Computed values

GGA-PBEsol predicts that AgInGeSe4 (#82) (remark: doubtful) has a mean electronic relative permittivity of 10.15, a mean lattice thermal conductivity at 300 K of 2.346 W/(m K), a lattice thermal conductivity across the c axis at 300 K of 2.388 W/(m K), a lattice thermal conductivity along the c axis at 300 K of 2.263 W/(m K), a mean lattice thermal conductivity at 300 K with a single isotope of each element of 2.364 W/(m K) and a long-wavelength refractive index (mean over directions) of 3.186.
AK13 gives BaMgO2 (#129) a mean electronic relative permittivity of 3.546, a long-wavelength refractive index (mean over directions) of 1.883 and a birefringence (extraordinary less ordinary index) of 0.043.
Experiment gives YAlO3 (Pnma) a refractive index of 1.938 (at 589 nm). Experiment gives YAlO3 (orthorhombic distorted perovskite (Pbnm), Pnma) an electronic permittivity of 3.7 (single crystal, along c, 300 K, spectroscopic ellipsometry). AM05 gives YAlO3 (#74) a mean electronic relative permittivity of 4.263 and a long-wavelength refractive index (mean over directions) of 2.065.
LDA predicts that GaBAl4N6 (#8) has a mean electronic relative permittivity of 4.901 and a long-wavelength refractive index (mean over directions) of 2.214.
r2SCAN+D3(BJ) predicts that Ba2SbAsO7 (#74) has a mean electronic relative permittivity of 4.194 and a long-wavelength refractive index (mean over directions) of 2.048.
GGA-PBEsol gives AgGaSnO4 (#82) (remark: doubtful) a mean electronic relative permittivity of 4.668 and a long-wavelength refractive index (mean over directions) of 2.161.
r²SCAN gives Bi2In2S5O (#1) a mean electronic relative permittivity of 8.897 and a long-wavelength refractive index (mean over directions) of 2.983.
GGA-PBEsol predicts that CsLiS (#166) (remark: doubtful) has a mean electronic relative permittivity of 4.710 and a long-wavelength refractive index (mean over directions) of 2.170.
GGA-PBEsol predicts that In2S2Te (#109) has a mean electronic relative permittivity of 6.102 and a long-wavelength refractive index (mean over directions) of 2.470.
GGA-PBEsol gives Mg2CdZnSe3S (#38) a mean electronic relative permittivity of 5.736 and a long-wavelength refractive index (mean over directions) of 2.395.
GGA-PBEsol predicts that MgCd2HgS4 (#121) (remark: doubtful) has a mean electronic relative permittivity of 6.305, a lattice thermal conductivity across the c axis at 300 K of 3.262 W/(m K) and a long-wavelength refractive index (mean over directions) of 2.511.
r2SCAN+D3(BJ)-ATM gives K2TlInCl8 (#82) (at a pressure of 1 GPa) a mean electronic relative permittivity of 2.865, a long-wavelength refractive index (mean over directions) of 1.693 and a birefringence (extraordinary less ordinary index) of -0.011.